First-principles data

Formula, Symmetry, System, measured, Functional, Remark, Result
V₂Nb₂BaO₁₁, "R3̄m, no. 166", -, -, r²SCAN, -, mean optical dielectric constant 4.43
ferroelectric RbH₂PO₄, "Fdd2, no. 43", -, "RbH2PO4 (tetragonal, I-42d): static permittivity = 35 (in the basal plane, 298 K, small-signal)", r²SCAN, -, low-frequency dielectric constant 5.8
Ni₂W₃N, "P4₁32, no. 213", -, -, r²SCAN, -, shear modulus G 170 GPa; tensile modulus 435 GPa; Poisson ratio 0.28; theoretical density 15.6 g cm⁻³; hydrostatic bulk modulus 327 GPa; elastic anisotropy (universal index) 0.09
AuGdBaSe₂S, "Cmcm, no. 63", -, -, HSE06, -, theoretical Eg 1.97 eV
Bi₂Te₃(0001)/KPrO₂(0001) heterostructure, -, -, -, r²SCAN+rVV10 with HSE06 band edges, 4f levels left out, Ev(Bi₂Te₃) - Ev(KPrO₂) -0.393 eV; Ec(Bi₂Te₃) - Ec(KPrO₂) -5.16 eV
TiHfO₄, "P1̄, no. 2", niobium substituting for titanium, -, r²SCAN with HSE06 band edges, -, full width at half maximum of the emission band at 300 K for hole capture at charge 0 0.60 eV
LaAuOS, Cmme, -, -, WC, -, ΔEf -2.06 eV/atom
BAs, "F4̄3m, no. 216", "platinum diffusing interstitially, zinc-blende, neutral charge state", -, r²SCAN, -, migration barrier for 3D diffusion 1.08 eV
CoAgPO₄, "P1̄, no. 2", -, -, r²SCAN+U, -, asymptotic Curie temperature -16 K
La2NiIrGe4, Amm2, -, -, r²SCAN, -, closest Ni–Ge contact distance 2.34 Å; closest Ir–Ge contact distance 2.42 Å; closest La–Ge contact distance 3.17 Å
Pb₂CaO₂Cl₂, "C2/m, no. 12", -, -, r²SCAN+rVV10, -, ΔEf -1.99 eV/atom
SnMg₂Br₆, "P3̄1m, no. 162", -, -, r²SCAN+rVV10, -, hole eff. mass (ab plane) 2.0 m₀; effective hole mass along the crystallographic c axis 1.2 m₀
As₄Se₃S₃, "P2₁/m, no. 11", -, -, r²SCAN+rVV10, -, compression modulus 26 GPa
hcp Ag, "P6₃/mmc, no. 194", -, volume = 17.81 Å³/atom (diffraction), PET-OMAD-S (machine-learned potential), -, average volume per atom 16.6 Å3/atom
MnP-type PdGe, -, -, -, LDA, doubtful: it includes the strain energy of another functional's geometry, ΔEf -0.51 eV/atom
BiAlKH, "P3m1, no. 156", -, -, RPA@r²SCAN, -, ΔEf -0.37 eV/atom
Np₂MnCuO₈, "P1̄, no. 2", -, -, r²SCAN+U, -, magnetization M 0.08 μB per atom
Cr₂InMnO₆, "P1, no. 1", calculated at 600 K, -, r²SCAN+U, -, frequency below which phonons contribute 50% of κL 70 cm⁻¹; frequency below which phonons contribute 90% of κL 245 cm⁻¹
chalcopyrite CdSiAs2, I-42d, -, -, r²SCAN, -, compression modulus 68 GPa
V₄MgS₈, "P1̄, no. 2", -, -, r²SCAN, -, hydrostatic pressure coefficient of the energy gap -4.5 meV/GPa; theoretical volume deformation potential of the band gap aV 0.24 eV; theoretical dE_g^dir/d ln V -0.01 eV; d ln μ/d ln V of the magnetic moment μ 0.32; hydrostatic bulk modulus 54.1 GPa
Ti2Rh2SbAs, Pm, interstitial H, -, HSE06, -, charge-state transition level (−1/+1) referenced to the VBM 0.89 eV; charge-state transition level (−1/+1) under the CBM 0.60 eV
Ba3Mn2PtO9, R-3m, "(10-14) surface, ending in half a plane of Mn2O2 over 2 O, from the bulk band edges", -, r²SCAN+U, -, surface ionisation energy 5.77 eV
InBaBO₃F₂, "P6₃/m, no. 176", -, -, PBEsol, -, lowest ω_opt(Γ) (< 0 if imaginary) 65.39 cm⁻¹; average high-frequency dielectric constant 3.220; long-wavelength index of refraction (isotropic average) 1.794; refractive index difference ne − no -0.089
TiW(110) [bcc (110)]/CdZnTe₂(100) [zincblende (110)] stack, -, -, -, r²SCAN+rVV10, -, shortest film–substrate distance 2.58 Å; interfacial dipole shift 0.73 eV